| formula | symmetry | case | method | remark | result | experiment |
|---|---|---|---|---|---|---|
| Na2MgO2 | P21/c | - | DFT (r2SCAN) | - | mean Bader charge on sodium atoms 0.84 e; mean Bader charge on magnesium atoms 1.71 e; mean Bader charge on oxygen atoms -1.69 e | - |
| Dy₄NiGa₁₂ | Im3̄m | - | DFT (r2SCAN) | - | plasma frequency 3.4 eV; rms Fermi velocity 0.66 ×10⁶ m/s; logarithmic average phonon frequency ω_log 14 meV; coupling-weighted RMS phonon energy 16 meV; electron-phonon coupling constant λ times mean square phonon energy 65 meV²; phonon energy at which the cumulative electron-phonon coupling λ(ω) reaches half its total 14 meV | - |
| InGa₂Te₃ | C2/m | tellurium-site oxygen, Wyckoff position 4i (0.47, 0, 0.68) | r2SCAN+rVV10 with HSE06 band edges | further charges may be stable | transition level ε(0/2−) measured from the VBM 1.40 eV; transition level ε(0/2−) measured down from the CBM 0.22 eV | - |
| La₃ScO₆ | Cmc2₁ | - | DFT (r2SCAN) | - | maximum thickness-shear electromechanical coupling coefficient k² 1.4 %; max. e31,f (clamped film) 0.36 C/m2; highest figure of merit for piezoelectric energy harvesting 0.85 GPa | - |
| CaNiO3 | P63/mmc | - | r2SCAN + SOC | - | valence-band spin splitting 0.00 meV; coefficient α of the SOC-induced valence-band spin splitting 0.00 eV Å; spin splitting Δ_CB 0.00 meV; spin-splitting parameter α of the conduction band 0.00 eV Å | - |
| wurtz-stannite Cu₂HgSiS₄ | - | mercury-site cobalt, 1 out of 4 | DFT (r2SCAN) | - | total spin magnetic moment of the cell 3 Bohr magnetons; maximum local spin moment 2.360 Bohr magnetons | - |
| Zr₃S | Cmcm | - | DFT (r2SCAN) | - | total magnetic moment per atom 0.00 μB/atom | - |
| Cs5Ti2S6 | C2/c | - | r2SCAN+rVV10 | - | energy above the hull (EAH) 3 meV per atom; crystal binding energy relative to isolated atoms 4.08 eV atom⁻¹; calculated density 3.26 g/cm3 | - |
| ordered Ba₀.₅Sr₀.₅Au | Amm2 | - | DFT (r2SCAN) | - | imaginary part of the interband dielectric function at 3 eV 6.3; imaginary part of the interband dielectric function at 5 eV 5.3 | - |
| Co₂Fe₃Nb(PO₄)₆ | R3 | - | r2SCAN+U | - | n(P 3p) per atom summed over filled states 1.0; VBM-referenced center of mass of the occupied P 3p partial DOS -5.30 eV; n(O 2p) per atom summed over filled states 5.1; VBM-referenced center of mass of the occupied O 2p partial DOS -3.11 eV | - |
| Co₃Ni₄Rh₂ | C2/m | - | DFT (r2SCAN) | - | density of states at the Fermi level 0.83 per eV per atom | - |
| Ta₂V₂AuC₃ | P6₃/mmc | - | DFT (r2SCAN) | - | plasma frequency 2.22 eV; RMS Fermi velocity 1.80 ×10⁵ m/s; ρλ 20.7 ×10⁻¹⁶ Ω m²; smallest intraband plasma frequency 1.79 eV; highest plasma frequency ω_p in any direction 2.40 eV; ρ_0λ along the best axis 17.7 ×10⁻¹⁶ Ω m² | - |
| CsOs(PO₄)₂ | P3̄ | - | DFT (r2SCAN) | - | total magnetic moment per atom 0.00 μB/atom | - |
| BaAu₂F₁₂ | P4̄3m | - | DFT (r2SCAN) | - | calculated density 4.66 g/cm3 | - |
| Y₆CO₂N₂ | C2/m | - | DFT (r2SCAN) | - | shear modulus μ 92.3 GPa; Young's modulus 223 GPa; ν 0.21; calculated density 5.61 g/cm3; B 128 GPa; Ranganathan–Ostoja-Starzewski anisotropy index 0.02 | - |
| CsNaCdSe₂ | I4̄m2 | - | DFT (PBEsol) | - | lowest Γ-point phonon frequency excluding acoustic modes (imaginary reported as negative) 42.53 cm^-1 | - |
| Ca4MgAu | F-43m | - | DFT (r2SCAN) | - | slope of ω(P) for the highest-energy phonon 11.4 cm-1/GPa; mode Grüneisen parameter γ of the highest optical phonon 1.57; minimum mode Grüneisen parameter for frequencies at or above 50 cm-1 0.3; modulus of volume elasticity 29 GPa | - |
| Sn₃TeSe₈ | R3̄m | - | r2SCAN+D3(BJ) | - | lowest Γ-point phonon frequency excluding acoustic modes (imaginary reported as negative) 55.81 cm^-1 | - |
| La₆InGa₂ | P6̄2m | - | hybrid DFT (HSE06) | - | atomic volume 31.8 Å^3/atom | - |
| Na₂SrMnCl₆ | R3 | - | r2SCAN+U+rVV10 | - | on-site magnetic moment m_Mn 4.51 Bohr magnetons | - |
| SrBi₂Se₄ | R3̄m | at T = 600 K | r2SCAN+rVV10 | - | frequency below which phonons contribute 50% of κ_L in 100 nm grains 39 cm^-1; frequency below which phonons contribute 90% of κ_L in 100 nm grains 119 cm^-1 | - |
| BaRh₃Sn₂ | P6/mmm | - | hybrid DFT (HSE06) | - | computed electronic band gap 0.00 eV | - |
| RaNbO₃ | Pm3̄m | - | DFT (r2SCAN) | - | DOS at the Fermi level (SOC included) 0.26 per eV per atom | - |
| Mg15BeSn16O48 | R3 | - | r2SCANh | - | computed electronic band gap 4.28 eV | - |
| amorphous Fe–B–P (65 at.% Fe, 22 at.% B and 13 at.% P) | - | - | DFT (r2SCAN) | a learned potential made the glass | mass density (ρ) 6.864 g/cm3; mean coordination number 11.64; mean bond length ⟨d⟩ 2.429 Å; E_form -0.091 eV atom⁻¹ | - |
| Sc₇CCl₁₂ | R3 | - | DFT (r2SCAN) | - | closest Sc–C contact distance 2.25 Å; closest Sc–Cl contact distance 2.51 Å | - |
| Ag₂ZrF₆ | P4₂/mnm | - | DFT (r2SCAN) | - | enthalpy of formation -2.74 eV atom⁻¹ | - |
| GaAl₂N₃ | Imm2 | +1.5% [001] uniaxial strain | DD-r2SCANH | - | computed E_g (direct) 5.225 eV | GaAl2N3 (alloy, P63mc): band gap 4.87 eV (film, optical transmittance and reflectance) |
| RbCdF₃ | R3̄c | - | DFT (r2SCAN) | - | n(Rb 4p) per atom summed over filled states 6.0; VBM-referenced center of mass of the occupied Rb 4p partial DOS -8.05 eV; n(Cd 4d) per atom summed over filled states 9.9; VBM-referenced center of mass of the occupied Cd 4d partial DOS -5.19 eV; n(F 2p) per atom summed over filled states 5.8; VBM-referenced center of mass of the occupied F 2p partial DOS -1.97 eV | - |
| RbMgCuSe₂ | Cmme | - | DFT (PBEsol) | - | static relative permittivity 10.4 | - |
| (011) K₂SO₄ surface | Pnma | - | DFT (r2SCAN) | - | E_surf 0.38 J m-2 | - |
| Zr3Se | I-4 | - | DFT (r2SCAN) | - | electric field gradient V_zz at Se 3.34 ×10²¹ V/m²; asymmetry parameter η of the Se EFG tensor 0.81 | - |